[DFT (r2SCAN)] Cu2CoSnSe4 [I-42m], T = 300 K: cubic anharmonic force as a percentage of the harmonic force at classical thermal displacements = 22, percent of heat-carrying phonon scattering due to four-phonon processes = 15, percentage of κ_lat carried by phonon coherences = 2
[DFT (r2SCAN)] MoRu5Co [P3m1] (remark: doubtful): polycrystalline shear modulus in the Voigt-Reuss-Hill approximation = 146.2 GPa, modulus of elasticity (Hill average) = 376.0 GPa, elastic stiffness c11 = 495.8 GPa, elastic stiffness c12 = 215.4 GPa, elastic stiffness c13 = 171.4 GPa, elastic stiffness c33 = 528.8 GPa
[r2SCAN with HSE06 band edges] LaY3O6 [C2], Cl on O's site, site 4c at 0.16 0.41 0.02, in the growth that favours it most (remark: further charges may be stable): energy of formation for net charge +1 with the electron chemical potential at the VBM = -2.13 eV
[MS0] Al2PAs [P-4m2], pressure: 8 GPa: mean atomic volume = 20.1 Å^3/atom
[MS-B86bl] LaPt2Pb2 [P4/nmm] (remark: doubtful: it includes the strain energy of another functional's geometry): formation energy per atom = -0.57 eV/atom
[DFT (r2SCAN)] HoRh3Si2 [P6/mmm]: Fermi-level density of states = 0.24 per eV per atom
[DFT (r2SCAN)] Zr2Ge [Pnma]: occupation n_4d per Zr atom = 3.1, normalized first moment of the occupied Zr 4d projected density of states about E_F = -1.55 eV, occupation n_4s per Ge atom = 1.3, normalized first moment of the occupied Ge 4s projected density of states about E_F = -8.74 eV, occupation n_4p per Ge atom = 3.1, normalized first moment of the occupied Ge 4p projected density of states about E_F = -2.64 eV
[r2SCAN+U] Na2NiPuO6 [P21/c]: formation energy per atom = -1.86 eV/atom
[r2SCAN+SOC] KAsSeS [Cc]: valence-band spin splitting = 3 meV, valence-band spin-splitting coefficient α = 0.08 eV Å, energy separation of the spin-split conduction bands = 6 meV, spin-splitting parameter α of the conduction band = 0.11 eV Å
[r2SCAN+SOC] LaI3 [Cmcm], conduction electrons: (S²σ/τ)_max at T = 300 K = 4.4 ×10¹⁰ W/(m K² s), (S²σ/τ)_max at T = 600 K = 7.8 ×10¹⁰ W/(m K² s), (S²σ/τ)_max at T = 900 K = 8.3 ×10¹⁰ W/(m K² s)
[r2SCAN with HSE06 band edges] Be2PN3 [Cmc21], point defect Cu(i), at the defect's most favorable μ limit: defect formation enthalpy with the Fermi energy at midgap = 6.30 eV
[r2SCAN+D3(BJ)] SrMg8Zn4 [C2/m], point defect Mg(Zn)⁰, 26-atom simulation cell (remark: doubtful): D(E) averaged from about 0.4 eV below to about 0.4 eV above E_F = 0.354 states/eV per atom
[DFT (PBE)] luberoite (Pt5Se4): lattice parameter along the a axis = 6.669 Å, unit-cell edge length b = 4.691 Å, c = 11.274 Å, unit cell parameter beta = 101.50 deg [observed: a = 6.577, b = 4.61, c = 11.122 Å (X-ray diffraction, on the paper's own axes)]
[hybrid DFT (HSE06)] Mg4SnBi [C2/c]: calculated electronic band gap E_g with SOC included = 0.00 eV
[DFT (r2SCAN)] La8InAl2 [Immm]: ⟨V_Bader⟩(La) = 30.4 Å3, ⟨V_Bader⟩(In) = 40.5 Å3, ⟨V_Bader⟩(Al) = 34.4 Å3
[DFT (r2SCAN)] Fe4Ga4SiGe [C2/m] (remark: not the ground state): total magnetic moment per atom = 0.80 μB/atom